According to HSE06, Li2TlHgF8 [I-4m2] has a calculated lowest direct bandgap of 1.87 eV and a calculated electronic band gap Eg with SOC included of 1.86 eV.
According to HSE06, Tl₃AsS₃ [P2₁3] has a calculated lowest direct bandgap of 2.17 eV.
At the HSE06 level, Zn₂P₄O₁₂·8H₂O [P1̄] shows a calculated lowest direct bandgap of 7.11 eV and a calculated electronic band gap Eg with SOC included of 6.96 eV.
At the HSE06 level, La₂NpPuN₆ [P2₁/c] shows a calculated lowest direct bandgap of 2.01 eV.
According to HSE06, Li₂SrSiSe₄ [I4̄2m] has a calculated lowest direct bandgap of 2.84 eV and a calculated electronic band gap Eg with SOC included of 2.83 eV.
According to HSE06, Rb3Cu5O4 [P21/c] has a calculated lowest direct bandgap of 3.01 eV and a calculated electronic band gap Eg with SOC included of 3.00 eV.
According to GW (G0W0 from r2SCAN), BaMgS2 [Pmmn] has a calculated lowest direct bandgap of 3.98 eV, a quasiparticle weight at the valence band maximum of 0.78, a quasiparticle renormalization factor Z at the CBM of 0.83, a calculated electronic band gap Eg with SOC included of 3.97 eV and a calculated Eg^dir (with SOC) of 3.97 eV.
Experiment gives Ca3Mn2O7 (Cmc21) a band gap of 1.29 eV (polycrystal, 295 K, diffuse reflectance). According to GW (G0W0 from r2SCAN), Ca₃Mn₂O₇ [I4/mmm] has a calculated lowest direct bandgap of 2.90 eV, a calculated electronic band gap Eg with SOC included of 2.89 eV, a quasiparticle weight at the valence band maximum of 0.70 and a quasiparticle renormalization factor Z at the CBM of 0.70.
At the HSE06 level, CdPdNpO₆ [P3̄1c] shows a calculated lowest direct bandgap of 2.80 eV.
At the r2SCAN+rVV10 level, BaP₂ [C2/m] shows a calculated lowest direct bandgap of 0.25 eV.
In experiments on Pb7Bi4Se13 (C2/m), the band gap is 0.29 eV (monoclinic). According to B3LYP, Pb7Bi4Se13 [C2/m] (remark: it relaxed far from the starting structure) has a calculated lowest direct bandgap of 1.61 eV.
According to HSE06, RbTb₂CuS₄ [Cmcm] (remark: 4f levels left out) has a calculated lowest direct bandgap of 2.08 eV.